First-principles data

monoclinic Fe4Co (C2/m); r²SCAN; reflectance dip wavelength 400 nm; R at the reflectance dip 50 %
In(101) on CaO(001) (rock salt structure); r2SCAN+rVV10; interfacial spacing d 2.78 Å
trigonal MgYAu2Zn2 (P-3m1); r²SCAN; lowest optical phonon frequency at Γ (imaginary shown as negative) 63.15 1/cm
rhombohedral BaCa2Mg9 (R-3m); r²SCAN; elastic stiffness constant C11 56.5 GPa; elastic stiffness constant C12 17.3 GPa; elastic stiffness constant C13 16.4 GPa; elastic stiffness constant C33 62.1 GPa; elastic stiffness constant C44 21.2 GPa; elastic stiffness constant C14 3.7 GPa
thortveitite-type In2Ge2O7 (C2/m); HSE; cell volume per atom 13 Å³/atom [measured: volume 12.54 Å³/atom (diffraction)]
monoclinic C7H16B9N (Cc); r2SCAN+rVV10 shifted to the HSE06 gap; n(0) 1.85; electronic contribution to the dielectric constant 3.41; refractive index at a wavelength of 589 nm 1.90; optical anisotropy Δn in the long-wavelength limit 0.230; 589 nm birefringence 0.289; V-number 19
cubic Ca2Rh (Fm-3m); r²SCAN; pressure coefficient of the highest-frequency mode 3.6 cm-1/GPa; Grüneisen parameter γ_i of the highest-wavenumber mode 0.77; γ_min for phonon modes with ω ≥ 50 cm-1 0.77; bulk modulus 43 GPa
ilmenite-type NaNbO3; PBEsol+DMFT; largest long-lived d-shell local moment in the paramagnetic state 0.013 μB; maximum instantaneous local moment of a d shell 1.362 μB